DFT results

Q: What does r²SCAN+U give for V2O3 (P-1)?
A: The V/N is 9.8 Å³ per atom.
As measured, V2O3 (R-3c) has a volume of 9.91 Å³/atom (diffraction).

Task: estimate the r²SCAN+U result for PdCrO4 (C2/c).
Answer: V/N 14.7 Å³ per atom

Task: estimate the r2SCAN meta-GGA result for Co3ScB (Pm-3m).
Answer: V/N 11.4 Å³ per atom

Task: estimate the r²SCAN+rVV10 result for Zr3O2N2I2 (P-3m1).
Answer: V/N 17.6 Å³ per atom